## rutile IrO2, (001)-plane biaxial strain: +1.6%
GGA-PBEsol results
phonon-limited basal-plane resistivity at 300 K: 7.688 μΩ-cm
phonon resistivity ρ_ph parallel to c at T = 300 K: 13.14 μΩ-cm
electron-phonon coupling constant λ: 0.164
electronic MFP λ_e (T = 300 K): 14.76 nm
experiment: unstrained IrO2 (rutile, P42/mnm): resistivity = 28 μΩ cm (single crystal, in the basal plane, 300 K, resistivity), resistivity = 49 μΩ cm (single crystal, along c, 300 K, resistivity)

## hexagonal W2VN3 (space group P-6m2)
GGA-PBEsol results
remark: doubtful
phonon-limited basal-plane resistivity at 300 K: 20.92 μΩ-cm

## B2 YZn (space group Pm-3m), +1% biaxial strain in the (001) plane
r²SCAN results
phonon-limited basal-plane resistivity at 300 K: 37.97 μΩ-cm
phonon resistivity ρ_ph parallel to c at T = 300 K: 44.66 μΩ-cm
electron-phonon coupling constant λ: 0.551
electronic MFP λ_e (T = 300 K): 3.103 nm
experiment: unstrained YZn (β' (ordered beta-brass type), Pm-3m): resistivity = 30 μΩ cm (single crystal, 298 K, approximate value)

## Be (space group P63/mmc), at 5 GPa
r²SCAN results
remark: doubtful
phonon-limited basal-plane resistivity at 300 K: 2.530 μΩ-cm
experiment: Be (α, hcp, P63/mmc) at ambient pressure: resistivity = 3.13 μΩ cm (in the basal plane, 298 K)

## tetragonal TiMoC (space group I-4m2), constrained to the VMoC lattice
GGA-PBEsol results
phonon-limited basal-plane resistivity at 300 K: 34.57 μΩ-cm
phonon resistivity ρ_ph parallel to c at T = 300 K: 49.60 μΩ-cm
electron-phonon coupling constant λ: 0.412
electronic MFP λ_e (T = 300 K): 3.931 nm

## rhombohedral Li3Al2 (space group R-3m), constrained to the Li3In2 lattice
r²SCAN results
phonon-limited basal-plane resistivity at 300 K: 19.62 μΩ-cm
phonon resistivity ρ_ph parallel to c at T = 300 K: 22.69 μΩ-cm
electron-phonon coupling constant λ: 0.397
electronic MFP λ_e (T = 300 K): 10.13 nm

## V (space group Im-3m), -0.5% biaxial strain in the (001) plane
r²SCAN results
remark: doubtful
phonon-limited basal-plane resistivity at 300 K: 29.29 μΩ-cm
phonon resistivity ρ_ph parallel to c at T = 300 K: 29.57 μΩ-cm
electron-phonon coupling constant λ: 1.833
electronic MFP λ_e (T = 300 K): 1.376 nm
experiment: unstrained V (Im-3m): electron–phonon coupling constant = 0.82 (inversion of superconducting tunnelling spectra); unstrained V (bcc, Im-3m): resistivity = 20 μΩ cm (298 K), resistivity = 20.1 μΩ cm (300 K, recommended, pure, corrected for thermal expansion)

## rock-salt ScS (space group Fm-3m), +2% biaxial strain in the (111) plane
GGA-PBEsol results
remark: doubtful
phonon-limited basal-plane resistivity at 300 K: 33.38 μΩ-cm
experiment: unstrained ScS (Fm-3m): resistivity = 20 μΩ cm (300 K)

## γ-TiAl (space group P4/mmm), 1 + 1 superlattice
r²SCAN results
phonon-limited basal-plane resistivity at 300 K: 14.53 μΩ-cm
phonon resistivity ρ_ph parallel to c at T = 300 K: 26.20 μΩ-cm
electron-phonon coupling constant λ: 0.383
electronic MFP λ_e (T = 300 K): 6.123 nm
experiment: TiAl (phase not stated): resistivity = 48.5 μΩ cm (fused sample)

## tetragonal TaMo3 (space group P4/mmm)
GGA-PBEsol results
phonon-limited basal-plane resistivity at 300 K: 4.380 μΩ-cm
phonon resistivity ρ_ph parallel to c at T = 300 K: 4.408 μΩ-cm
electron-phonon coupling constant λ: 0.259
electronic MFP λ_e (T = 300 K): 18.54 nm

## hexagonal HfB2, under uniaxial strain of -2.4% in the [0001] direction, other dimensions fixed
r²SCAN results
phonon-limited basal-plane resistivity at 300 K: 4.329 μΩ-cm
phonon resistivity ρ_ph parallel to c at T = 300 K: 5.443 μΩ-cm
electron-phonon coupling constant λ: 0.131
electronic MFP λ_e (T = 300 K): 49.98 nm
experiment: unstrained HfB2 (P6/mmm): resistivity = 10 μΩ cm; unstrained HfB2 (hexagonal, P6/mmm): resistivity = 9 μΩ cm

## Ti2CSn MAX phase (space group P63/mmc), +2% uniaxial strain parallel to [0001]
GGA-PBEsol results
phonon-limited basal-plane resistivity at 300 K: 11.94 μΩ-cm
electron-phonon coupling constant λ: 0.267
electronic MFP λ_e (T = 300 K): 10.18 nm

## rock-salt LaS, (001)-plane biaxial strain: +2%
GGA-PBEsol results
phonon-limited basal-plane resistivity at 300 K: 16.93 μΩ-cm
phonon resistivity ρ_ph parallel to c at T = 300 K: 14.29 μΩ-cm
electron-phonon coupling constant λ: 0.382
electronic MFP λ_e (T = 300 K): 7.465 nm
experiment: unstrained LaS (NaCl type, Fm-3m): resistivity = 30 μΩ cm; unstrained LaS (cubic, Fm-3m): resistivity = 25 μΩ cm

## MoH2 (space group I4/mmm), on the lattice of TiH2
r²SCAN results
phonon-limited basal-plane resistivity at 300 K: 26.16 μΩ-cm
phonon resistivity ρ_ph parallel to c at T = 300 K: 30.45 μΩ-cm
electron-phonon coupling constant λ: 1.137
electronic MFP λ_e (T = 300 K): 2.326 nm

## epsilon-ZrH2, under an applied pressure of 4 GPa
GGA-PBEsol results
phonon-limited basal-plane resistivity at 300 K: 11.46 μΩ-cm
phonon resistivity ρ_ph parallel to c at T = 300 K: 10.94 μΩ-cm
electron-phonon coupling constant λ: 0.176
electronic MFP λ_e (T = 300 K): 18.36 nm

## hexagonal ZrWAlC (space group P63mc)
r²SCAN results
phonon-limited basal-plane resistivity at 300 K: 30.70 μΩ-cm
phonon resistivity ρ_ph parallel to c at T = 300 K: 136.6 μΩ-cm
electron-phonon coupling constant λ: 0.564
electronic MFP λ_e (T = 300 K): 4.907 nm